When trigonal YSr2S3 (P-3m1) is calculated with r2SCAN, the nearest neighbours (Y–S) is 2.82 Å and the nearest neighbours (Sr–S) is 2.96 Å.

When monoclinic VO5I (Cc) is calculated with r2SCAN+rVV10, the calculated least direct gap is 2.19 eV and the calculated band gap with spin-orbit coupling is 2.19 eV.

We ran r2SCAN on tetragonal ZnNi2La5 (I4/mcm) and found that its shear modulus is 6.0 GPa, its Young's modulus is 17.1 GPa, its Poisson ratio is 0.43, its density is 6.75 g/cm³, its hydrostatic bulk modulus is 40.1 GPa and its universal anisotropy index is 10.

When monoclinic SnCu3O5 (P2_1/c) is calculated with r2SCAN+rVV10, the net magnetic moment is 0.00 μB/atom.

When monoclinic AlY6Te5 (C2/m) is calculated with r2SCAN+rVV10, the states at Fermi level with spin-orbit coupling is 0.44 per eV per atom.

We ran r2SCAN on KCr5S8 (C2/m) and found that its Neel temperature is 110 K, its mean field temperature is 228 K and its Curie Weiss temperature is -16 K.

When tetragonal ZnNbSc2 (P4/mmm) is calculated with BLYP (remark: doubtful: it includes the strain energy of another functional's geometry), the formation energy is -0.13 eV/atom.

When monoclinic Ta2BaO6 (C2/m) is calculated with r2SCAN shifted to the HSE06 gap, the onset of direct absorption at 1 per μm is 6.05 eV, the calculated onset above band gap is 0.45 eV, the onset of direct absorption at 10 per μm is 6.58 eV, the direct absorption at 589 nm is 0.00 per μm and the efficiency of an ideal solar cell 0.5 μm thick by direct absorption is 0.0 %.

When tetragonal Hg3MgSe4(101) (I-42m) (terminated by a half-occupied layer of Hg, with Se and Hg beneath) is calculated with r2SCAN+rVV10, the outer atoms move out from slab middle (Hg) is -1.17 Å.

When monoclinic W2BaTeO9 (P2_1) is calculated with r2SCAN shifted to the HSE06 gap, the refractive index at 589 nm (at 43° from a) is 2.10, the refractive index at 589 nm (at 44° from c) is 2.17 and the refractive index at 589 nm (along b) is 2.19.

We ran r2SCAN on tetragonal PtTi5Sb2 (I4/mcm) and found that its resistivity times mean free path along worst axis is 33.0 ×10⁻¹⁶ Ω m² and its spin polarisation of current is 4 %.

We ran r2SCAN+rVV10 on monoclinic Pb2GeSiSe8 (C2/m) and found that its density of states within about 0.4 eV of the Fermi level is 0.272 states/eV per atom.

We ran r2SCAN on orthorhombic Li7B18Cl (Amm2) and found that its mean Bader basin volume (Li) is 3.4 Å³, its mean Bader basin volume (B) is 10.5 Å³ and its mean Bader basin volume (Cl) is 32.7 Å³.

We ran r2SCAN on YAuZn3 (Cmcm) and found that its interband ε2 (0.5 eV) is 109, its interband ε2 (0.75 eV) is 54, its interband ε2 (1 eV) is 28, its interband ε2 (1.25 eV) is 17, its interband ε2 (1.5 eV) is 15 and its interband ε2 (2 eV) is 7.6.

We ran r2SCAN+U+rVV10 on monoclinic MnK2I4 (P2_1/m) and found that its sizes of spin moments (with spin-orbit coupling, Mn) is 4.49 μB.

When Sr2PtAuGa12 (I4/mmm) (+2% biaxial strain in the (100) plane) is calculated with PBEsol, the calculated band gap is 0.00 eV.

When orthorhombic Rh3Ce2Si5 (Ibam) is calculated with r2SCAN, the states at the Fermi level is 0.63 per eV per atom.

We ran r2SCAN+U on monoclinic WGaSrO5 (C2/c) and found that its energy above hull is 64 meV/atom and its density is 6.43 g/cm³.

When Ca2CoTaO6 (P21/m) (no spin) is calculated with r2SCAN+U, the formation energy is -2.83 eV/atom.

When electrons in C10H26IKN2O6 (P-1) is calculated with r2SCAN with spin–orbit coupling, the Seebeck coefficient at 300 K (doping 1e+18 per cm³) is -678 μV/K, the Seebeck coefficient at 300 K (doping 1e+19 per cm³) is -480 μV/K, the Seebeck coefficient at 300 K (doping 1e+20 per cm³) is -288 μV/K and the Seebeck coefficient at 300 K (doping 1e+21 per cm³) is -122 μV/K.

We ran r2SCAN+rVV10 on Na4CdO3 (P-1) and found that its net magnetic moment is 0.00 μB/atom.

We ran an independent-particle absorption spectrum (r2SCAN+rVV10, shifted to HSE06's gap) on monoclinic BaTl4Te7 (C2) and found that its photon energy at which absorption reaches 1 per μm is 0.59 eV, its long-wave birefringence by independent particles is 1.634, its spread of the onset of absorption between polarisations is 0.19 eV, its long-wave refractive index by independent particles is 4.68, its electronic permittivity by independent particles is 21.95 and its limiting solar efficiency of a film 50 nm thick is 8.8 %.

When D022 Al3V is calculated with PBEsol, the lattice constant a is 3.740 Å and the lattice constant c is 8.249 Å. When Al3V (I4/mmm) is measured, a = 3.78, c = 8.322 Å (tetragonal).

We ran r2SCAN on tetragonal AgPt5Fe4 (P4/mmm) and found that its magnetisation is 1.18 T and its spin polarisation at Fermi level is -53 %.

When rhombohedral Bi2PbS4 (R-3m) is calculated with r2SCAN+rVV10, the formation energy is -0.56 eV/atom.

We ran r2SCAN on rhombohedral Ru3Hf2Sb2(01-12) (R3m) (Ru-terminated, with 2 Hf beneath, from the bulk band edges) and found that its surface ionization energy is 3.80 eV.

We ran r2SCAN+U shifted to the HSE06 gap on monoclinic ScCoSr2O5 (P2_1) and found that its onset of direct absorption at 1 per μm is 3.44 eV, its calculated onset above band gap is 0.01 eV, its onset of direct absorption at 10 per μm is 3.64 eV, its direct absorption at 589 nm is 0.00 per μm and its efficiency of an ideal solar cell 0.5 μm thick by direct absorption is 1.5 %.

We ran r2SCAN+rVV10 on monoclinic PaICl (C2/m) and found that its electrons per atom (filled shells, Pa 6d) is 2.8, its band centre from the valence band top (filled shells, Pa 6d) is -3.00 eV, its electrons per atom (filled shells, Pa 5f) is 1.7, its band centre from the valence band top (filled shells, Pa 5f) is -0.97 eV, its electrons per atom (filled shells, I 5p) is 4.9 and its band centre from the valence band top (filled shells, I 5p) is -3.82 eV.

We ran HSE06 on monoclinic Tl4FrF5 (C2/m) and found that its calculated least direct gap is 4.07 eV, its calculated band gap with spin-orbit coupling is 3.87 eV and its calculated least direct gap with spin-orbit coupling is 3.90 eV.

We ran r2SCAN on monoclinic Ca5Si2N6 (C2/c) and found that its volume is 14.2 Å³/atom. In the lab, Ca5Si2N6 (C2/m) shows a volume of 14.34 Å³/atom (293 K, diffraction).

When tetragonal Ir2Nb3 (P4/mmm) is calculated with LAK (remark: doubtful: it includes the strain energy of another functional's geometry), the formation energy is -0.43 eV/atom.

We ran r2SCAN on Ni2CuSi4 (R-3m) and found that its shear modulus is 66.6 GPa, its Young's modulus is 174 GPa, its Poisson ratio is 0.31, its density is 5.28 g/cm³, its hydrostatic bulk modulus is 152 GPa and its universal anisotropy index is 0.54.